Computed values

[r2SCAN with HSE06 band edges] cubic yttrium(III) oxide (space group No. 206), Cd substitutional on Y (Cd_Y), Wyckoff 8a (0, 0, 0), at the chemical potential limit that most favors the defect: formation energy for EF in the middle of the band gap = 0.29 eV
[B3LYP] hexaindium heptasulfide (space group No. 11): calculated band gap = 1.6 eV; vs measured: band gap 0.64 eV (single crystal, electrical conductivity and Hall coefficient against temperature)
[Meep, on r2SCAN with the gap of HSE06] SiSeS (space group No. 154): WGP ER (λ = 193 nm) = 50.4 dB, TM transmittance of the wire-grid polarizer at 193 nm = 27 %
[r²SCAN] Ca4CdO5 (space group No. 87): average partial charge on calcium by Bader partitioning = 1.53 e, average partial charge on cadmium by Bader partitioning = 1.16 e, average partial charge on oxygen by Bader partitioning = -1.46 e
[r²SCAN] ordered Cs0.5K1.5AuSb (space group No. 6), neutral Au-on-K antisite defect (Au_K) (site 3 of 3), 32-atom host supercell: average outward displacement of the defect's nearest neighbors = -0.136 Å, maximum host-atom displacement Δr_max = 1.724 Å
[r2SCAN+rVV10 shifted to the HSE06 gap] Ca4SbNTe (space group No. 63): refractive index n along [100] at λ = 589 nm = 3.05, nb(589 nm) = 2.94, refractive index n in the crystallographic c direction at λ = 589 nm = 3.04
[r²SCAN] LaRuAsN (space group P4/nmm): real part of the dielectric constant at a wavelength of 633 nm = 12, imaginary dielectric function ε2(633 nm) = 7.6
[r²SCAN] Y3CrC3 (space group No. 63): DOS at the Fermi level = 0.32 per eV per atom